With r2SCAN meta-GGA, we obtain for Yb₂AlSbO₆ in I4/m a net spin moment (with spin-orbit coupling) of 0.11 μB per formula unit.
With r2SCAN meta-GGA, we obtain for the (001) facet of perovskite TbRhO₃ (2 O termination above O) a surface energy of 1.89 J/m².
Calculations on MoNi₄ deposited on Ge (001) with r²SCAN with HSE06 band edges (remark: this method failed its lab check) yield an electron barrier of 0.61 eV and a hole barrier of 0.04 eV.
As measured, BiCu3Cr4O12 (A-site ordered quadruple perovskite, low-temperature charge-disproportionated phase, C2/m) has a saturation moment per atom of 0.2825 μB (powder, magnetization measurement). Calculations on BiCu3Cr4O12 in Im-3 with r²SCAN+U yield a net magnetic moment of 0.00 μB per atom.
With N12, we obtain for Ta₂RuAl₃ in R3̄m (remark: without LO-TO splitting) a highest zone-center phonon frequency of 596 cm⁻¹.
Calculations on Zr2BiN in P63/mmc with SevenNet-0 (machine-learned potential) (remark: doubtful: it relaxed to a cell whose proportions differ from the given one's by over 8%) yield a volume of 18.4 Å³ per atom.
Calculations on Zr2TiSnO8 in P2 with r2SCAN meta-GGA yield a formation energy of -3.12 eV per atom.
With r²SCAN+rVV10, we obtain for Ba₂RhSbN in P4/mmm a reflectance (450 nm) of 35 %, a reflectance (550 nm) of 44 %, a reflectance (633 nm) of 46 % and a reflectance (650 nm) of 46 %.
With r²SCAN+rVV10, we obtain for Li (110) on Ta-ended Ta₂N (101̄1) a work of separation of 2.45 J/m², a work of adhesion (at most twice the metal's surface energy) of 1.10 J/m², a contact angle of 0 degrees and a spacing of 1.41 Å.
Calculations on Ni9IrGe2 in P4/mmm with r2SCAN meta-GGA yield a site moments (Ir) of 0.80 μB.
Calculations on Ca₂LaInS₄ in P2/m ((001) in-plane biaxial strain of +2.4%) with r²SCAN0 yield a calculated smallest direct gap of 2.058 eV.
Calculations on B₅PAs₃Sb in R3m ((0001) in-plane biaxial strain of +1%) with DFT (PBEsol) yield a calculated band gap of 0.43 eV.
With r²SCAN+U, we obtain for Fe(PO₄)F in C2/c a mean phonon frequency (Fe) of 249 cm-1, a mean phonon frequency (P) of 546 cm-1, a mean phonon frequency (O) of 461 cm-1 and a mean phonon frequency (F) of 288 cm-1.
Calculations on MgCrV(PO4)2(OH)2 in P-1 with r²SCAN+U yield a Neel temperature of 10 K, a mean field temperature of 21 K, a Curie Weiss temperature of 12 K, a magnon bandwidth of 8.5 meV, a fastest magnon speed of 0.68 km/s and a slowest magnon speed of 0.17 km/s.
With r²SCAN+rVV10, we obtain for ordered Rb₂Se₀.₈S₀.₂ in I4/m an energy above hull of 4 meV/atom, a cohesive energy of 2.73 eV/atom and a density of 3.21 g/cm³.
Measurements on SiC (α, P63mc) find a static permittivity of 9.7 (static (0 Hz)). Calculations on SiC in P3m1 with r2SCAN meta-GGA yield a mean static permittivity of 9.9, a mean polar phonon of 121 meV and a mean phonon of 75 meV.
Calculations on La₅Te₇ in C2/m with r²SCAN+rVV10 yield a formation energy of -1.83 eV per atom.
Experimentally, MnNi3 (Pm-3m) has a volume of 11.60 Å³/atom (diffraction). Calculations on MnNi₃ in R3̄m with r2SCAN meta-GGA yield a volume of 11.2 Å³ per atom.
With HSE06 hybrid DFT, we obtain for TiP₂Se₆ in Fdd2 a calculated band gap of 1.93 eV.
With HSE06 hybrid DFT, we obtain for La₂VWN₄ in Pmmm (3:3 superlattice) a volume of 13.8 Å³ per atom.
With r2SCAN meta-GGA, we obtain for Mn₂Co in Imma a nearest neighbours (Co–Co) of 2.47 Å, a nearest neighbours (Mn–Co) of 2.50 Å and a nearest neighbours (Mn–Mn) of 2.53 Å.
With DFT (PBEsol), we obtain for YCu₃Zn₂ in Cmmm a bulk modulus of 114 GPa.
Calculations on TaNb₆ in I4/mmm with GFN1-xTB (tight binding) yield a volume of 18.7 Å³ per atom.
Calculations on In₂TeSe₄ in I4/m with r2SCAN meta-GGA yield a band edge's slope at 300 K (conduction edge at a fixed lattice) of -0.42 meV/K, a band edge's zero point shift (conduction edge at a fixed lattice) of -45 meV and a band edge's shift at 300 K (conduction edge at a fixed lattice) of -145 meV.